Computed values

[PBEsol] ordered ZnS0.5Te0.5 (space group P3m1): calculated band-gap energy = 0.20 eV; vs experiment: ZnS0.5Te0.5 (alloy): band gap = 2.36 eV
[HSE06 with spin-orbit coupling] Cd2IBr3 (space group Pmn21): CBM Rashba splitting coefficient calculated with HSE06 = 0.17 eV Å, single-axis share of the spin texture at the conduction band minimum in HSE06 = 70 %, overall single-axis fraction of the CBM spin texture (HSE06) = 70 %, valley splitting energy at the top of the valence band with the HSE06 hybrid functional = 0.000 meV, difference between the minimum direct gap and the fundamental gap (HSE06+SOC) = 0.02 eV
[r²SCAN] CuCrO4 (space group Cmcm): crystal density = 4.28 g/cm3, E_coh per atom = 4.56 eV per atom
[PBE+D3(BJ)] BiSbTe3 (space group C2/m), nanosheet, 1 layer: cleavage energy Ecl = 0.45 J/m²
[AM05] YB6 (space group Pm-3m), at 10 GPa: mean atomic volume = 9.2 Å³ per atom
[r²SCAN] Ta2CAs (space group P63/mmc): modulus of elasticity in shear = 137 GPa, tensile modulus = 343 GPa
[r²SCAN] CrSeI (space group P42/mmc): calculated band-gap energy = 0.12 eV
[PBEsol] rhombohedral LaAlO3 (space group R-3c): static dielectric constant = 26.7; vs experiment: static permittivity = 24.1 (single crystal, K11 and K33 about equal, at 145 GHz)
[PBEsol, Reuss's bound at 300 K] La3S4 (space group I-43d): bulk modulus in the Reuss approximation at room temperature calculated with the PBEsol functional = 79.6 GPa; vs experiment: bulk modulus = 71.3 GPa (experimental value quoted in Table 1)
[r²SCAN] LiLuAu2Cl6 (space group P-1): crystal density = 4.98 g/cm3, ΔE vs. competing phases = 58 meV per atom, E_coh per atom = 3.56 eV per atom
[HSE06] Sr2HgSnTe4 (space group P4/mmm): crystal density = 6.10 g/cm3, ΔE vs. competing phases = 123 meV per atom
[VASP (PBEsol with hybrid band edges)] crystal of GaAs with zinc doping of 10^17.4 per cm³, thermally annealed at 375 °C following 1000 °C growth at anion share 0 under hydrogen at 10^−1.5 bar: log10 of the hole concentration in cm⁻³ = 17.41, common logarithm of the compensating charge per cubic centimetre = 14.27, solid solubility as log10(atoms/cm³) = 19.63, solute supersaturation Δμ = -1.01 eV
[rev-vdW-DF2] β-TiCl3 (space group P63/mcm): formation energy = -1.80 eV per atom; vs experiment: TiCl3 (phase not stated): formation enthalpy = -172.3 kcal/mol (298 K, reduction equilibria)
[r²SCAN] Th7Ni3As14 (space group Imm2): magnetic moment per atom = 0.00 μB per atom
[PBEsol] Ta2NbGe3Si3 (space group C2), (001) face, 6.7 Å film: work function = 4.33 eV
[PBE+D3(BJ)] GaS (space group R-3m), nanosheet, 2 layers: cleavage energy Ecl = 0.29 J/m²